BaIn2O4 (Fd-3m), at 1.5 GPa
functional: DFT-LDA
theoretical smallest direct gap: 1.825 eV
lab value: BaIn2O4 (monoclinic, P21/c) at ambient pressure: band gap 2.8 eV (powder, diffuse reflectance)

Sn$_5$SiAs$_6$ (Cm)
functional: HISS
theoretical smallest direct gap: 0.946 eV

ordered CdS$_{0.5}$Se$_{0.5}$ (P$\bar{4}$m2), +1.5% (110) biaxial strain
functional: B3LYP
theoretical smallest direct gap: 1.808 eV

SnHf$_5$N$_8$ (F$\bar{4}$3m)
functional: GLLB-SC
theoretical smallest direct gap: 2.418 eV

S (P3221)
functional: HSE06+D3
theoretical smallest direct gap: 3.632 eV

Ga$_2$S$_2$Te (Cc)
functional: HSE06 hybrid DFT
theoretical smallest direct gap: 2.677 eV

LaBiO4 (C2/c), (001) surface, 6.2 Å film
functional: HSE12
theoretical smallest direct gap: 2.958 eV

Zn$_3$PI$_3$ (Pm), under uniaxial strain of -1.2% in the [100] direction
functional: DFT (PBEsol)
theoretical smallest direct gap: 1.966 eV

Cd5S2SeTe2 (R3m)
functional: HSE06 hybrid DFT
theoretical smallest direct gap: 0.848 eV

Cs2AgCl7 (I4/mmm), +0.8% uniaxial strain along [001]
functional: AM05
theoretical smallest direct gap: 0.931 eV

Al$_8$C$_2$S$_7$O (Cm), under biaxial strain of +1.5% in the (010) plane, other dimensions fixed
functional: DD-RSH-CAM
theoretical smallest direct gap: 3.553 eV

CaGeTe$_2$ (R$\bar{3}$m), pressurized to 4 GPa
functional: HSE06 hybrid DFT
theoretical smallest direct gap: 2.010 eV

CdPb$_4$S$_3$Se$_2$ (I4/mmm), ε = +2.4% along [001], all other strain components zero
functional: HSE06 hybrid DFT
theoretical smallest direct gap: 1.146 eV
energy relative to the unstrained cell: 2.856 meV/atom
uniaxial stress, positive in tension: 1.276 GPa

Sc3In3WO12 (R3)
functional: DFT (PBEsol)
theoretical smallest direct gap: 3.042 eV

HgPb$_5$S$_6$ (C2/m), +1.6% (001) biaxial strain
functional: vdW-DF2
theoretical smallest direct gap: 1.151 eV

ordered LiBeP$_{0.5}$As$_{0.5}$ (P4mm)
functional: M06-2X
theoretical smallest direct gap: 4.107 eV

ordered Cs$_{0.5}$Rb$_{2.5}$AuBr$_2$ (C2/m), -0.5% (001) biaxial strain
functional: GW (G0W0@r2SCAN)
theoretical smallest direct gap: 5.514 eV

GaTlFr$_2$Cl$_6$ (Fm$\bar{3}$m)
functional: PBE0-1/3
theoretical smallest direct gap: 5.597 eV

SnMgS$_2$ (P6$_3$mc)
functional: SCAN+rVV10
theoretical smallest direct gap: 2.098 eV

AgLaSeSO$_8$ (P3m1), -1.2% (0001) biaxial strain
functional: HSE06 hybrid DFT
theoretical smallest direct gap: 4.985 eV
energy relative to the unstrained cell: 1.650 meV/atom
mean in-plane stress, positive in tension: -1.101 GPa

RbIBr$_2$ (rubidium dibromoiodide) (R$\bar{3}$m), under uniaxial strain of -1.2% in the [0001] direction
functional: HSE06 hybrid DFT
theoretical smallest direct gap: 3.323 eV
energy relative to the unstrained cell: 0.211 meV/atom
uniaxial stress, positive in tension: -0.091 GPa

Al$_3$NPAs (Imm2), pressurized to 2.5 GPa
functional: r2SCAN0
theoretical smallest direct gap: 2.197 eV

ordered ZnS$_{0.25}$Se$_{0.5}$Te$_{0.25}$ (Pmm2)
functional: DD-PBE0
theoretical smallest direct gap: 2.045 eV

YPtSb (yttrium platinum antimonide) (F$\bar{4}$3m), under uniaxial strain of -2.25% in the [111] direction
functional: HSE06 hybrid DFT
theoretical smallest direct gap: 0.709 eV
lab value: unstrained YPtSb (F-43m): band gap 0.16 eV (high-temperature resistivity)